Simulation summary

compound; symmetry; system; method; remark; result; lab value
MgV2O5; Cmcm; -; PBEsol; doubtful: the result may have an error that comes from the set-up or the analysis; largest atomic spin magnetic moment 0.673 μ_B; -
Ca3CrN3; Cmcm; (0 0 1) face, 7.5 Å thick film; r2SCAN+rVV10; -; largest atomic spin magnetic moment 0.743 μ_B; -
FeB; Pnma; spins up-down-up-down; LDA; -; "largest atomic spin magnetic moment 0.727 μ_B; energy relative to the FM-initialized state 50.17 meV per Fe atom"; FeB (Pnma): ordered moment 1.1 μB (for Fe, 4 K, magnetisation)
CrPSe4; P-1; -; r2SCAN; -; largest atomic spin magnetic moment 3.064 μ_B; -
AgErTe2; R-3m; -; PBEsol+SOC; -; largest atomic spin magnetic moment 2.377 μ_B; -
CrMn3Te8; R-3m; sheet, 2L; HSE03; -; largest atomic spin magnetic moment 3.949 μ_B; -
Rb2TlTb3S6; C2/m; at 0.5 GPa; TASK; -; largest atomic spin magnetic moment 5.815 μ_B; -
cubic indium germanate; -; Ge-site Rh (RhGe), 1 in every 8 substituted; r2SCAN; doubtful: the run may have ended in a false, metastable or unconverged electronic or spin state; largest atomic spin magnetic moment 0.558 μ_B; -
MgV5O12; C2; +2% uniaxial deformation along [100]; r2SCAN+rVV10; -; largest atomic spin magnetic moment 2.039 μ_B; -
Li3CoO4; Cmmm; -; HISS; not the ground state; largest atomic spin magnetic moment 1.552 μ_B; -
ScTiCo2; Fm-3m; (1 1 0) face, 6.4 Å thick film; LDA; -; largest atomic spin magnetic moment 0.001 μ_B; -
VHfTaO6; P42nm; -; HSE06; -; largest atomic spin magnetic moment 1.852 μ_B; -